First-principles data

* CsMgCoH6 (P312): r2SCAN meta-GGA bulk modulus 32 GPa
* delta-NbNi₃: PET-OMat (a learned potential that was trained on PBE), at its own relaxed structure and not DFT's formation energy -0.29 eV per atom; vs experiment: formation enthalpy -130 kJ/mol, or -0.33 eV per atom (by calorimetry)
* trigonal MgHgS₂ (P3m1, #156), H interstitial defect (Hᵢ): HSE06 hybrid DFT transition level above valence band (+1/0) 1.71 eV, transition level below conduction band (+1/0) 0.02 eV
* monoclinic SrMn(SeO₃)₂(010) slab (P2₁/c, #14), O-terminated, with a half layer of Se, O and SrO beneath, from the bulk band edges: HSE06 hybrid DFT surface ionization energy 7.30 eV
* rhombohedral ThTiPt₄Al₂ (R3̄m, #166): r2SCAN meta-GGA reflectance (450 nm) 48 %, reflectance (550 nm) 53 %, reflectance (633 nm) 57 %, reflectance (650 nm) 57 %
* beta-Si₃N₄, Mg-B pair (Mg_Si–B_Si): PBE0 metastable transition level above valence band (0/-1) 1.46 eV, metastable transition level above valence band (-1/-2) 1.43 eV
* monoclinic Cr₂B (C2/m, #12): r2SCAN meta-GGA computed band gap 0.00 eV; vs experiment: Cr2B (tetragonal, I4/mcm): band gap 0 eV (metallic, no gap)
* triclinic Y₃CuO₆ (P1̄, #2), Mg incorporated on the Y sublattice (Mg_Y), site 2i at 0.39 0.47 0.73: HSE06 hybrid DFT transition level above valence band (+1/-1) 1.21 eV, transition level below conduction band (+1/-1) 1.05 eV